First-principles data

When Cs$_2$Au$_2$PaTe$_4$ (C2/m, no. 12) is calculated with r2SCAN+rVV10 shifted to the HSE06 gap, the refractive index at 589 nm (at 18° from a) is 3.10 and the refractive index at 589 nm (along b) is 3.82.

When BaCuBi (P-6m2) is calculated with r2SCAN, the density of states within about 0.2 eV of the Fermi level is 0.196 states/eV per atom and the mean Fermi velocity is 1.945 10⁵ m/s.

When Cs2MgGeBr6 (Fm-3m) is calculated with r2SCAN+rVV10 shifted to the HSE06 gap, the onset of direct absorption at 10 per μm is 3.67 eV, the direct absorption at 589 nm is 0.00 per μm and the efficiency of an ideal solar cell 0.5 μm thick by direct absorption is 0.9 %.

When BaAu$_2$GeS$_4$ (I222, no. 23) is calculated with r2SCAN and r2SCAN+rVV10, the largest Pockels coefficient is 5.68 pm/V, the largest n3r is 81.1 pm/V and the largest n3r over the permittivity along the field is 6.47 pm/V.

When Ca$_2$Au$_5$Ga$_2$ (P4/mmm, no. 123) is calculated with r2SCAN, the width of hyperbolic range is 0.00 eV and the mean interband ε2 from 800 to 2500 nm is 42.

When GdIn$_6$GaSe$_{20}$ (P2$_1$, no. 4) is calculated with r2SCAN+rVV10 (remark: the magnetic order is undecided), the largest atomic moment is 6.98 μB, the magnetisation is 0.10 T and the lead of parallel spins over the best other order is 0.0 meV per magnetic atom.

When FeNi$_5$ (Cmmm, no. 65) is calculated with LDA, the density of states within about 0.2 eV of the Fermi level is 1.000 states/eV per atom, the spin polarisation near the Fermi level is -66.41 % and the largest spin moment on one atom is 2.659 μB.

When LiCoF6 (P-1) is calculated with r2SCAN+U, the energy above hull is 23 meV/atom and the density is 3.39 g/cm³.

When the (010) surface plane of BiNbReO$_6$ (P2$_1$/c, no. 14) is calculated with r2SCAN, the surface energy is 1.2 J/m2.

We ran HSE06 on TbSb$_2$O$_4$Cl (P4/mmm, no. 123) (remark: 4f levels left out) and found that its theoretical least direct gap is 2.46 eV, its theoretical band gap with spin-orbit coupling is 1.67 eV and its theoretical least direct gap with spin-orbit coupling is 2.44 eV.

When Ba$_3$TiS$_5$ (I4/mcm, no. 140) is calculated with r2SCAN+rVV10, the bulk over shear modulus is 1.68, the longitudinal sound speed is 4.36 km/s, the transverse sound speed is 2.51 km/s, the mean sound speed is 2.79 km/s, the Debye temperature is 276 K and the minimum lattice thermal conductivity is 0.58 W/(m K).

We ran r2SCAN+SOC on holes in NbSbO4 (Pna21) and found that its highest power factor over relaxation time (300 K) is 13 ×10¹⁰ W/(m K² s), its highest power factor over relaxation time (600 K) is 25 ×10¹⁰ W/(m K² s) and its highest power factor over relaxation time (900 K) is 31 ×10¹⁰ W/(m K² s).

When half-Heusler ScNiSb (F$\bar{4}$3m, no. 216) (calculated at 300 K) is calculated with r2SCAN, the lattice thermal conductivity is 14 W/(m K), the isotopically pure lattice thermal conductivity is 15 W/(m K), the lattice thermal conductivity in 100 nm grains is 8.7 W/(m K), the lattice thermal diffusivity is 7.0 mm²/s, the isochoric heat capacity is 2.07 MJ/(m³ K) and the heat capacity weighted anharmonic linewidth percent of frequency is 0.47. As measured, it has a thermal conductivity of 8.1 W/(m K) (295 K, measured total).

We ran r2SCAN+rVV10 on FeNb4Te4 (Pbam) and found that its electrons per atom (filled shells, Te 5p) is 4.3 and its band centre from the Fermi level (filled shells, Te 5p) is -2.96 eV.

We ran LDA on silver tetrachlorogallate (AgGaCl$_4$) (I$\bar{4}$, no. 82) (remark: doubtful: it relaxed to a cell whose proportions differ from the given one's by over 8%) and found that its hole mass (harmonic mean over directions) is 1.626 m_e.

We ran r2SCAN on GeN (R$\bar{3}$, no. 148) and found that its net moment is 0.0 μB/atom.

When Na4MgU3N8 (R-3m) is calculated with r2SCAN, the energy above hull is 0.0 meV/atom, the cohesive energy is 4.90 eV/atom, the density is 6.92 g/cm³ and the formation energy with spin-orbit coupling is -1.151 eV/atom.

We ran r2SCAN shifted to the HSE06 gap on Na$_2$PtIr$_2$S$_6$ (C2/m, no. 12) and found that its refractive index at long wavelengths is 2.95, its electronic permittivity is 8.68, its refractive index at 589 nm is 3.81, its birefringence at long wavelengths is 0.671, its birefringence at 589 nm is 1.089 and its onset of direct absorption at 1 per μm is 1.97 eV.

We ran MACE-MPA-0 (machine-learned potential) on Hf$_3$Ta$_4$N$_7$ (C2/m, no. 12) and found that its shear modulus (Hill average) is 95.12 GPa, its Young's modulus (Hill average) is 259.3 GPa, its Poisson's ratio (Hill average) is 0.363, its longitudinal speed of sound in a polycrystal is 5.572 km/s, its transverse speed of sound in a polycrystal is 2.584 km/s and its elastic Debye temperature is 386.1 K.

We ran HSE06+SOC on the In$_{0.5625}$Ga$_{0.4375}$As$_{0.5}$P$_{0.5}$/In$_{0.4375}$Ga$_{0.5625}$As$_{0.5625}$P$_{0.4375}$ heterojunction, pseudomorphic on GaAs$_{0.75}$Sb$_{0.25}$(001) and found that its electron barrier from the first layer into the second is 0.025 eV, its hole barrier from the first layer into the second is -0.016 eV, its theoretical first layer's gap is 1.188 eV and its theoretical second layer's gap is 1.197 eV.

We ran rVV10 on Bi$_3$SbS$_4$Br$_4$ (P1, no. 1) and found that its lowest optical phonon at the zone centre (negative if imaginary) is 31.51 cm⁻¹.

When LuCu$_2$Si$_2$ (I4/mmm, no. 139) is calculated with r2SCAN (remark: without LO-TO splitting), the top optical phonon is 486 cm-1.

We ran r2SCAN on Ti6RhZn5 (Immm) and found that its field gradient Vzz (Rh) is 1.52 ×10²¹ V/m² and its field gradient's asymmetry (Rh) is 0.18.

When cesium lithium cerium chloride (CsLi2CeCl6) (No. 148) is calculated with r2SCAN+U, the mean Bader basin volume (Cs) is 38.5 Å³, the mean Bader basin volume (Li) is 3.8 Å³, the mean Bader basin volume (Ce) is 19.9 Å³ and the mean Bader basin volume (Cl) is 34.3 Å³.